Compound  Symmetry  Case  Theory  Remark  Result  observed
TaNiAl  Imma  -  DFT (PBEsol)  -  DOS near E_F (about ±0.2 eV) 0.881 states/eV per atom; modulus of rigidity (Hill average) 128.4 GPa; VRH-averaged elastic modulus E 318.0 GPa; VRH Poisson's ratio 0.239; aggregate compressional wave velocity V_P 5.887 km s⁻¹; speed of sound (shear waves, polycrystal) 3.450 km s⁻¹  -
TaNiSi  F-43m  -  WC  -  DOS near E_F (about ±0.2 eV) 0.742 states/eV per atom; mean Fermi velocity ⟨v_F⟩ 3.815 10⁵ m/s  -
L12 Mn3Ge  -  -  DFT (PBEsol)  -  DOS near E_F (about ±0.2 eV) 1.125 states/eV per atom; mean Fermi velocity ⟨v_F⟩ 1.858 10⁵ m/s; spin polarization around the Fermi energy 62.02 %; largest on-site spin moment 1.672 Bohr magnetons  ordered moment = 0.87 μB (powder, for Mn, saturation magnetisation per Mn)
Ti2Mo2Ru  I4/mmm  +2.4% uniaxial strain parallel to [100]  mBEEF  -  DOS near E_F (about ±0.2 eV) 0.472 states/eV per atom; total energy per atom referenced to zero strain 8.491 meV per atom; axial stress under uniaxial loading (tensile positive) 8.599 GPa  -
orthorhombic SrCuO2  -  -1.2% uniaxial strain parallel to [001]  DFT (r2SCAN)  -  DOS near E_F (about ±0.2 eV) 0.169 states/eV per atom; total energy per atom referenced to zero strain 1.432 meV per atom; axial stress under uniaxial loading (tensile positive) -2.400 GPa  -
dysprosium monoselenide  -  (001)-oriented film, thickness ~12 Å, Y replacing the outermost Dy atoms  DFT (r2SCAN)  doubtful: the cells may be in different spin or electronic states, so their differences needn't come from the stated change  DOS near E_F (about ±0.2 eV) 1.764 states/eV per atom; spin polarization around the Fermi energy -74.60 %; largest on-site spin moment 4.431 Bohr magnetons  -
TiPtSe2Te2  P3m1  +3% uniaxial strain parallel to [1-100]  HSE06+D3(BJ)  -  DOS near E_F (about ±0.2 eV) 0.149 states/eV per atom  -
AgSbSn2  P4/mmm  -  r2SCAN+SOC  -  DOS near E_F (about ±0.2 eV) 0.533 states/eV per atom; mean Fermi velocity ⟨v_F⟩ 9.034 10⁵ m/s  -
Zr2PdAl3  R-3m  -1.5% uniaxial strain parallel to [1-100]  optB88-vdW  -  DOS near E_F (about ±0.2 eV) 1.044 states/eV per atom; total energy per atom referenced to zero strain 2.357 meV per atom; axial stress under uniaxial loading (tensile positive) -2.860 GPa  -
B2 TiRu  -  under +6.75% shear between [110] and [001]  hybrid DFT (HSE06)  -  DOS near E_F (about ±0.2 eV) 0.153 states/eV per atom; mean Fermi velocity ⟨v_F⟩ 8.551 10⁵ m/s  -
FePd2Ni6  C2/m  -  WC  -  DOS near E_F (about ±0.2 eV) 1.123 states/eV per atom; spin polarization around the Fermi energy -71.74 %; largest on-site spin moment 3.002 Bohr magnetons  -
Lu2AuCuGe2  P3m1  same cell size and shape as Y2AuCuGe2  hybrid DFT (HSE06)  -  DOS near E_F (about ±0.2 eV) 0.120 states/eV per atom  -